First-principles data

Q: What does r²SCAN give for dichromium boride (Cr2B) [C2/m, #12]?
A: The volume is 9.3 Å^3/atom.
Experimentally, Cr2B (I4/mcm) has a volume of 9.67 Å³/atom (diffraction).

Task: estimate the rev-vdW-DF2 result for HfSn2S2Se4 [Cm, #8] (+0.8% uniaxial strain along [010]).
Answer: volume 25.2 Å^3/atom

Q: What does r2SCAN+D3(BJ) give for InGaS2 [R3m, #160]?
A: The volume is 23.8 Å^3/atom.

Q: What does HSE06 give for Ti3C2Si MAX phase (+1% biaxial strain in the (10-10) plane)?
A: The volume is 12.0 Å^3/atom.
Experiment gives unstrained Ti3C2Si (P63/mmc) a volume of 11.89 Å³/atom (diffraction).

Task: estimate the HSE06 result for AgMg2InSe4 [Cm, #8].
Answer: volume 27.3 Å^3/atom

Task: estimate the GGA-PBEsol result for InAl2GaAs2Sb2 [Pm].
Answer: volume 27.0 Å^3/atom

Q: What does LAK give for beta-zirconium?
A: The volume is 24.6 Å^3/atom.
Experiment gives it a volume of 23.72 Å³/atom (diffraction).

Task: estimate the vdW-DF3-opt2 result for RbBaCO3F [P-6m2].
Answer: volume 19.0 Å^3/atom

Task: estimate the SCAN+rVV10 result for HfW [Fd-3m, #227].
Answer: volume 17.5 Å^3/atom

Task: estimate the r2SCAN+U result for Ti2V4O9 [P-3c1].
Answer: volume 10.3 Å^3/atom

Task: estimate the r2SCAN+rVV10 result for Cs3CePm2S6 [C2/m, #12].
Answer: volume 30.7 Å^3/atom

Q: What does r²SCAN give for AgMnSe2 [P-3m1]?
A: The volume is 20.3 Å^3/atom.